Within PET-OMAD-S (machine-learned potential), Pb4SnSTe4 (R-3m) is found to have a lowest ω_opt(Γ) (< 0 if imaginary) of 31.15 cm-1.
Within r²SCAN, CaCuBi (P63/mmc) is found to have a mean atomic volume of 24.8 Å³ per atom.
Hf2NbMo3 (R-3m) was studied in PBEsol+D3(BJ) (remark: without LO-TO splitting), where its maximum zone-center phonon frequency (no LO-TO splitting) equals 358 cm-1.
Within r²SCAN, HfNbNiP (P21/m) is found to have a second-order elastic constant C11 of 352 GPa, a second-order elastic constant C12 of 141 GPa, a second-order elastic constant C13 of 126 GPa, a second-order elastic constant C22 of 335 GPa, a second-order elastic constant C23 of 139 GPa and a second-order elastic constant C33 of 293 GPa.
Within r²SCAN, Y2ScZrN4 (P2/m) is found to have a C_abs/V of a small sphere in water (400–700 nm) of 4.3 μm²/μm³ and a C_abs/V of a small sphere in water (700–1350 nm) of 34 μm²/μm³.
Within r2SCAN+U, Cu2NiO4 (C2/c) is found to have a vibrational contribution to the free energy at 50 K of 70 meV per atom, a vibrational contribution to the free energy at 100 K of 68 meV per atom, a vibrational contribution to the free energy at 200 K of 61 meV per atom, a vibrational contribution to the free energy at 298 K of 46 meV per atom, a vibrational contribution to the free energy at 600 K of -35 meV per atom and a vibrational contribution to the free energy at 1000 K of -197 meV per atom.
EuPt4B (P6/mmm) was studied in r²SCAN, where its number of 2p electrons per boron atom in filled states equals 2.5 and its occupied B 2p band center relative to the Fermi level equals -5.26 eV.
Within r2SCAN+rVV10 shifted to the HSE06 gap, Cs2MgSiS4 (Fddd) is found to have a RI (long-wavelength limit) of 1.91, a high-frequency dielectric constant of 3.64, an index of refraction at 589 nm of 1.96, a long-wavelength refractive-index anisotropy of 0.050, a birefringence Δn at 589 nm of 0.056 and an Abbe no. of 26.
Within r2SCAN+rVV10 shifted to the HSE06 gap, C14H11BrO2S (P21) is found to have a theoretical excess of the optical onset over the energy gap of 0.00 eV, an optical absorption edge at 10 μm⁻¹ (direct transitions only) of 2.85 eV, a 589 nm absorption coefficient due to k-conserving transitions of 0.00 per μm and an ideal solar cell efficiency η (thickness L = 0.5 μm, direct absorption) of 6.4 %.
BaGa2TeO6 (C2/c) was studied in r²SCAN, where its energy above the hull (EAH) equals 74 meV per atom, its atomisation energy per atom equals 4.72 eV per atom, its volumetric mass density equals 5.32 g/cm3 and its formation energy with SOC equals -2.014 eV per atom.
Within r2SCAN+rVV10, cubic Si(111)/cubic BaF2(111) is found to have a work of separation per unit area of 1.06 J/m^2, a shortest interatomic distance across the interface of 1.74 Å and an interface dipole potential of 2.55 eV.
Within r²SCAN, BaGa2Ge2O8 (C2/c) is found to have a Vzz(Ba) of -7.34 ×10²¹ V/m², a ηQ(Ba) of 0.58, a modulus of the barium nuclear quadrupole coupling e²Qq/h of 41.9 MHz and a highest nuclear quadrupole resonance frequency of barium of 22.1 MHz.
BaCuInSe3 (Cmcm) was studied in r2SCAN+rVV10 shifted to the HSE06 gap, where its real part of the refractive index for E ∥ a at 589 nm equals 3.53, its refractive index nb at 589 nm equals 2.90 and its index of refraction for c-polarized light (589 nm) equals 3.36.
HfAgGe (I4/mmm) was studied in r²SCAN, where its bare Drude plasma energy equals 4.04 eV, its smallest principal value of unscreened ħω_p equals 3.41 eV, its energy of the lowest-lying plasmon equals 14.26 eV, its fraction of incident sunlight absorbed by an opaque specimen equals 49 %, its luminous transmittance of a 10 nm thick film equals 27 % and its spectral width of the hyperbolic regime equals 0.00 eV.
NiTeO4 (Imma) was studied in r2SCAN+U+rVV10, where its CB effective mass mn* within the layers equals 0.33 m₀, its density of states effective mass for electrons equals 0.41 m₀, its effective DOS Nc (T = 300 K) equals 6.5e+18 per cm³, its energy distance to the next-lowest conduction band with the same spin orientation equals 0.91 eV, its mh* equals 2.2 m₀ and its in-plane effective mass of holes equals 1.5 m₀.
The (110) surface of Nb3Cu2 (I4/mmm) (9.2 Å film) was studied in GGA-PBEsol, where its vacuum work function equals 4.68 eV.
Sr4VMoO8 (C2/m) was studied in r2SCAN+U and HSE06, where its highest longitudinal-optic (LO) polar mode frequency equals 746 cm-1.
N-type conduction in CaAl2As2O7 (R32) was studied in r2SCAN with spin–orbit coupling, where its thermoelectric power at 900 K and a carrier density of 1e+18 cm⁻³ equals -736 μV/K, its thermoelectric power at 900 K and a carrier density of 1e+19 cm⁻³ equals -537 μV/K, its thermoelectric power at 900 K and a carrier density of 1e+20 cm⁻³ equals -339 μV/K and its thermoelectric power at 900 K and a carrier density of 1e+21 cm⁻³ equals -140 μV/K.
C18H24K2O8S2 (P-1) was studied in r2SCAN+rVV10, where its mean atomic volume equals 9.6 Å³ per atom.
Within r²SCAN, Mg2Si (Pnma) (remark: without LO-TO splitting) is found to have a maximum zone-center phonon frequency (no LO-TO splitting) of 344 cm-1. As measured, Mg2Si (Fm-3m) has a highest zone-centre phonon of 267 cm⁻¹ (at 300 K).
The (110) face of ordered Mg0.5Hg0.5Te (I-42d) (film thickness 6.8 Å) was studied in PET-OMAD-S (machine-learned potential), where its surface energy γ equals 0.26 J/m^2.
KEu(SO4)2 (P-1) was studied in r²SCAN, where its magnetisation μ0M equals 0.42 T.
Within r2SCAN+rVV10 with HSE06 band edges, antisite strontium on the magnesium sublattice (SrMg) in SrMg2As2 (P-3m1) (optimal growth conditions for forming the defect) is found to have a defect formation energy at the valence band maximum (q = 0) of 1.07 eV.
Molybdenum incorporated on the vanadium sublattice (Mo_V) in VO(PO4) (P4/n) was studied in HSE06 (remark: further charges may be stable), where its E(0/1+) - E_VBM equals 1.83 eV and its donor ionization energy (0/1+) equals 1.27 eV.
Within r²SCAN, HfMo3O6 (P2/m) (remark: the magnetic order is undecided) is found to have a maximum local magnetic moment of 0.27 μ_B and an absolute value of the spin polarization at EF of 47 %.
Within r2SCAN+rVV10, C6H16Cl4N2O4Pd (P-1) is found to have a mean atomic volume of 10.9 Å³ per atom. Measurements on C6H16Cl4N2O4Pd (P-1) find a volume of 11.65 Å³/atom (296 K, diffraction).
Rb3NdBi2Se6 (C2/m) was studied in r2SCAN+rVV10, where its density of states effective mass for electrons equals 0.85 m₀, its effective DOS Nc (T = 300 K) equals 2e+19 per cm³, its energy separation to the next conduction band equals 0.78 eV, its mh* equals 1.1 m₀, its density of states effective mass of holes equals 4.6 m₀ and its effective valence band density of states (300 K) equals 2.5e+20 per cm³.
BeSeO3·H2O (P212121) (at 300 K) was studied in r²SCAN, where its ρc_v equals 2.28 MJ/(m³ K).
CaRuGe2 (P21/m) was studied in r²SCAN, where its NN Ru–Ge separation equals 2.40 Å and its NN Ca–Ge separation equals 3.12 Å.
Within r²SCAN, La3RhIn3Pb2 (P-62m) is found to have a number of 5s electrons per indium atom in filled states of 1.1, an occupied In 5s band center relative to the Fermi level of -5.70 eV, a number of 5p electrons per indium atom in filled states of 2.0, an occupied In 5p band center relative to the Fermi level of -2.72 eV, a number of 6s electrons per lead atom in filled states of 1.4 and an occupied Pb 6s band center relative to the Fermi level of -8.98 eV.
Within r²SCAN, Mg3InGa8 (P3m1) is found to have a real permittivity ε′ at 633 nm of -43 and an imaginary part of the dielectric constant at a wavelength of 633 nm of 30.
La2Ni2Zn3Al (Cm) was studied in r²SCAN, where its real permittivity ε′ at 633 nm equals 2.0 and its imaginary part of the dielectric constant at a wavelength of 633 nm equals 24.